- RbMgAs (space group P4/nmm), on the lattice of RbMgSb: HSE06 calculated band gap 1.17 eV
- BaAcAlSe4 (space group P2_1/m): r2SCAN+rVV10 calculated band gap 1.85 eV
- CuPtAgAl (space group F-43m): HSE06 calculated band gap 0.00 eV
- Zn2In2Te5 (space group C2): HSE06 with spin-orbit coupling calculated band gap 1.43 eV
- Sc2Fe4SiGeC2 (space group Amm2): HSE06 calculated band gap 0.00 eV
- LiGaS2 (space group I-42d): PBE0-1/3 calculated band gap 5.61 eV [measured: LiGaS2 (Pna21): band gap 4.15 eV]
- Ba2AlO3Br (space group P4/nmm): DD-r2SCANH calculated band gap 5.89 eV
- LaNb2N4 (space group Cmcm): HSE06 calculated band gap 0.00 eV
- A15-type V3Ge, +2.4% uniaxial strain along [110], other dimensions held: HISS calculated band gap 0.00 eV [measured: unstrained V3Ge (Pm-3n): band gap 0 eV (a metal, no gap)]
- MgLaCu(10-10) surface (space group P-62m), 19.8 Å film: HSE06 calculated band gap 0.00 eV
- B4N3P (space group Cm): GLLB-SC calculated band gap 1.39 eV
- Mg3RhAg2 (space group P4/mmm): optPBE-vdW calculated band gap 0.00 eV